DFT results

| Compound | Space group | Case | experiment | Functional | V/N [Å3/atom] |
|---|---|---|---|---|---|
| ThV2Si2C | P4/mmm | - | - | r2SCAN | 15.1 |
| Ba3ScGa2O8 | C2/m | - | - | r2SCAN | 15.5 |
| W2MoTe2Se4 | P3m1 | - | - | r2SCAN+rVV10 | 22.9 |
| Hg3SeTe2 | I-4m2 | under an applied pressure of 6 GPa | - | r2SCAN | 30.2 |
| SnGe3 | Pmn21 | - | - | r2SCAN | 25.7 |
| Nd3ReO7 | Cmcm | - | volume 13.95 Å³/atom (diffraction) | r2SCAN | 14.0 |
| CoCuAl2 | Fm-3m | - | - | EAM (force field) | 13.3 |
| Ti2ZnO | Cmcm | - | - | r2SCAN | 12.5 |
| LaY3HfZr3O14 | R-3m | - | - | SevenNet-0 (machine-learned potential) | 13.8 |
| Zr2PdMn3Al2 | P3m1 | ferromagnetically ordered | - | r2SCAN | 17.4 |
| Nb2AuGa | P4/mmm | - | - | r2SCAN | 16.9 |
| K2MgCdSb2 | P-4m2 | - | - | PET-OMAD-S (machine-learned potential) | 30.9 |
| 8H-SiC | - | -0.5% (0001) biaxial strain | unstrained SiC (8-layer polytype, P63mc): volume 10.34 Å³/atom (diffraction) | PET-OMat-S (machine-learned potential) | 10.4 |
| BaMgAsF | P4/nmm | - | - | MS-PBEl | 23.9 |
| VSBr | I-4m2 | - | - | r2SCAN | 22.1 |
| C12H16Cd5Cl2N28O2 | P-1 | - | - | r2SCAN+rVV10 | 11.9 |
| Zr3TaAl2C2 | P-3m1 | - | - | r2SCAN | 16.5 |
| C32H30N4O10 | P-1 | - | - | r2SCAN+rVV10 | 9.2 |
| Pd3CoPtNi5 | Pm | +1.5% (001) biaxial strain | - | SevenNet-l3i5 (machine-learned potential) | 13.0 |
| La2AsPO8 | I-4 | uniaxial strain ε = -1% along [100] | - | PBEsol | 12.7 |
| Cu3Au-type TiIr3 | - | - | volume 14.36 Å³/atom (diffraction) | PET-OMAD-S (machine-learned potential) | 14.1 |
| Nb2Au | I4/mmm | - | - | r2SCAN | 17.6 |
| LaAg2Sn2 | P21/m | - | - | r2SCAN | 24.7 |
| Hg3(BF4)2F4 | P-3c1 | - | - | HSE06+D3 | 14.1 |
| C15 NbCo2 | Fd-3m | +3% biaxial strain in the (001) plane | unstrained NbCo2 (Fd-3m): volume 12.95 Å³/atom (diffraction) | MACE-MPA-0 (machine-learned potential) | 13.1 |
| Ca4AgInN2 | Amm2 | - | - | r2SCAN | 21.3 |
| CoNi6Pd | Fm-3m | - | - | r2SCAN | 11.3 |
| Be2Zn2Se3Te | R3m | - | - | PET-OMAD-S (machine-learned potential) | 20.9 |
| In9Ga2Sn | P4/mmm | - | - | r2SCAN | 25.1 |
| Re3Se4Cl | P-1 | - | - | r2SCAN+rVV10 | 22.2 |
| Pt2P2HS2Cl | Pc | - | - | r2SCAN | 20.4 |
| CuInP4 | F222 | - | - | r2SCAN | 19.5 |